Simulation summary

PtAg (space group Pmmn)
functional: DFT-r2SCAN
average Bader charge of Pt: -0.22 e
average Bader charge of Ag: 0.22 e

H4NiNBr3 (space group P63)
functional: LAK
largest on-site spin moment: 1.561 μB

Au3SbTe (space group R3m)
functional: r2SCAN+rVV10
occupation n_5d per Au atom: 9.7
mean energy of the filled gold 5d states measured from the Fermi level: -3.41 eV
occupation n_5s per Sb atom: 1.7
mean energy of the filled antimony 5s states measured from the Fermi level: -9.38 eV
occupation n_5p per Sb atom: 3.4
mean energy of the filled antimony 5p states measured from the Fermi level: -3.05 eV

HfPt7Si2 (space group I4/mmm)
functional: DFT-r2SCAN
imaginary part of the interband dielectric function at 3 eV: 18
imaginary part of the interband dielectric function at 5 eV: 9.2

Sr3Mn2ScO9 (space group P-3m1)
functional: r2SCAN+U
net spin moment: 0.47 μ_B/atom

K3AcAs2S8 (space group C2/c)
functional: r2SCAN+rVV10
calculated bandgap: 1.97 eV

ScZrSn (space group P4/nmm)
functional: DFT-r2SCAN
elastic stiffness constant C11: 108 GPa
elastic stiffness constant C12: 83.4 GPa
elastic stiffness constant C13: 49.3 GPa
elastic stiffness constant C33: 176 GPa
elastic stiffness constant C44: 40.8 GPa
elastic stiffness constant C66: 51.0 GPa

PdAu2Te4 (space group Imma)
functional: r2SCAN+rVV10
volume per atom: 27.2 Å³/atom

CsFeO2 (space group Fd-3m)
functional: r2SCAN+U
largest sphere-integrated spin magnetisation: 3.64 μB
experiment: CsFeO2 (Pbca): ordered moment = 3.9 μB (for Fe, neutron powder diffraction)

V2AlZn5 (space group C222)
functional: DFT-r2SCAN
a: 5.346 Å
cell parameter along the b axis: 8.170 Å
unit cell dimension c: 5.343 Å
crystallographic density D_x: 6.487 g/cc
⟨d_NN⟩: 2.670 Å

Ca4P2Te (space group Fd-3m)
functional: DFT-HSE06
calculated smallest direct gap: 2.27 eV
calculated E_gap with SO coupling: 2.27 eV
calculated spin-orbit-corrected direct band-gap energy: 2.27 eV

NbV5N3 (space group Cm)
functional: DFT-r2SCAN
average nearest-neighbor distance around Nb (CN = 3): 2.104 Å
average nearest-neighbor distance around V (CN = 3): 2.000 Å

LiBiO3 (space group Pnna), (010) surface
functional: DFT-r2SCAN
remark: may be polar
γ_surf: 1.28 J/m²

Mg2CrI6 (space group C2/m)
functional: r2SCAN+U+rVV10
net spin moment: 0.00 μ_B/atom

Sm3WO6(BO3) (space group P6_3)
functional: DFT-r2SCAN
largest linear electro-optic coefficient: 1.96 pm/V
(n³r)_max: 17.0 pm/V
max. EO figure of merit n³r/ε_r (ε_r parallel to the field): 1.05 pm/V

β-gallia (space group C2/m), Al–vacancy complex (Al(Ga)–V(O))
functional: DFT-HSE06
remark: Al_Ga–v_O(+2) has rearranged away from the named sites
association energy (positive means attraction) for Fermi level at the host's own trapped hole's level: 0.04 eV
association energy (positive means attraction) for Fermi energy at mid-gap: 0.04 eV